[r2SCAN] LaNiRhB2C in I-4m2: cell volume per atom = 12.3 Å^3/atom
[r2SCAN+rVV10] germanium phosphide in Cmc21: mdh* = 1.1 m_0, VB effective density of states at room temperature = 2.7e+19 cm^-3, energy separation between the two highest valence bands = 0.28 eV
[PBEsol] BeZnTe2 in Pmn21: formation energy from the elements = -0.36 eV per atom
[r2SCAN+rVV10] Cs2SiB4S9 in C2: electric field gradient Vzz at Si = -1.30 ×10²¹ V/m², Si-site field-gradient asymmetry parameter = 0.53
[r2SCAN] Sc2Sb in P4/nmm: color coordinate L* = 66, CIELAB a* (+ red, − green) = 9, CIELAB b* = -2, CIELAB chroma = 9
[r2SCAN+U] Ca2MnF6 in P42/mnm: E_hull = 60 meV per atom, ρ_calc = 3.08 g/cm^3
[r2SCAN] CaIn6Ga2 in C2/m: incompressibility = 43 GPa
[PET-OMAD-S (machine-learned potential)] MgCu2SiSe4 in I-42m: cell volume per atom = 21.5 Å^3/atom [lab value: MgCu2SiSe4 (Pmn21): volume 21.98 Å³/atom (293 K, diffraction)]